Compound, Symmetry, System, Theory, Remark, Result, measured
TlAgS, "Pnma, orthorhombic", electrons, r2SCAN+SOC, "The undoped crystal's own electrons and holes change the coefficient by 10 μV/K or more up to 10¹⁸ per cm³ at 600 K and up to 10¹⁹ at 900 K, and the second set's often at heavier doping and lower temperature too. Those values hang on the gap, and on giving electrons and holes the same relaxation time. r2SCAN usually makes a gap too narrow. HSE06 gives these bands a gap of 0.98 eV", 300 K Seebeck coefficient when doped to 1e+18 carriers per cubic centimeter -410 uV/K; 300 K Seebeck coefficient when doped to 1e+19 carriers per cubic centimeter -215 uV/K; 300 K Seebeck coefficient when doped to 1e+20 carriers per cubic centimeter -60 uV/K, -
LaLu2In3, P4/mmm, -, HSE06, -, min. optical phonon freq. at Γ (imag. as negative) 59.34 cm-1, -
MnAl, "Pm3̄m, cubic", -, HISS, -, density of states within about 0.2 eV of the Fermi energy 0.264 states/eV per atom; spin polarisation of the electronic states near the Fermi level -54.80 %; max. atomic spin moment ms 4.056 μ_B, "MnAl (τ, P4/mmm): ordered moment = 1.94 μB (for Mn)"
Rb₃ThF₇, "Cm, monoclinic", -, r2SCAN shifted to the HSE06 gap, -, optical absorption edge at 1 μm⁻¹ (direct transitions only) 8.30 eV; calculated absorption threshold measured from the band-gap energy 0.28 eV; optical absorption edge at 10 μm⁻¹ (direct transitions only) 9.30 eV; direct optical absorption coefficient α at λ = 589 nm 0.00 per μm; ideal solar cell efficiency for a 0.5 μm thick absorber with direct absorption only 0.0 %, -
C₁₈H₁₆S₂, "P2₁/c, monoclinic", under 1.5 GPa pressure, PBEsol+D3, doubtful, hole effective mass (harmonic mean over directions) 3.164 mₑ, -
SiO₂, "P6₃22, hexagonal", [112̄0]–[11̄00] shear strain: +3.38%, r2SCAN+D4, -, calculated min. direct gap 6.251 eV, "unstrained SiO2 (P42/mnm): optical gap = 8.75 eV (single crystal, 290 K, optical absorption threshold)"
NbS3, P21/c, -, r2SCAN+rVV10, -, "m*e (∥ layers) 0.44 mₑ; electron effective mass for density of states calculations 1.2 mₑ; effective density of states in the conduction band at 300 K 3.5e+19 cm^-3; ΔE to next CB 0.00 eV; hole effective mass mh* 2.2 mₑ; in-plane hole effective mass m*h,∥ 2.5 mₑ", -
TiNb2WC2, Pm, "neutral Ti interstitial, 24-atom cell", rev-vdW-DF2, -, density of states within about 0.4 eV of the Fermi energy 0.503 states/eV per atom, -
ordered ZnSnAs₁.₅P₀.₅, "C2, monoclinic", -, HSE06+SOC, -, "σ/τ (undoped, 600 K) 0.00027 ×10¹⁸ per Ω m s; σ/τ (undoped, 900 K) 0.011 ×10¹⁸ per Ω m s", -
Ca2BiF, P21/c, -, r2SCAN+SOC, "The undoped crystal's own electrons and holes change the coefficient by 10 μV/K or more up to 10¹⁸ per cm³ at 900 K, and the second set's often at heavier doping and lower temperature too. Those values hang on the gap, and on giving electrons and holes the same relaxation time. r2SCAN usually makes a gap too narrow", Seebeck coefficient S of the undoped material in its most conductive direction at 600 K 223 uV/K; Seebeck coefficient S of the undoped material in its most conductive direction at 900 K 172 uV/K; intrinsic Seebeck coefficient along the second most conductive axis at 600 K 111 uV/K; intrinsic Seebeck coefficient along the second most conductive axis at 900 K 152 uV/K; intrinsic thermopower along the third most conductive direction at 600 K -835 uV/K; intrinsic thermopower along the third most conductive direction at 900 K -765 uV/K, -
LaSm₃N₄, "Pm3̄m, cubic", -, PBEsol, -, spin polarisation of the electronic states near the Fermi level 99.08 %; max. atomic spin moment ms 5.085 μ_B, -
SrHg₂, "P6/mmm, hexagonal", -, r²SCAN, -, "absorption cross section per particle volume (C_abs/V) for a small sphere immersed in water, 400 to 700 nm 30 μm²/μm³; absorption cross section per particle volume (C_abs/V) for a small sphere immersed in water, 700 to 1350 nm 6.0 μm²/μm³", -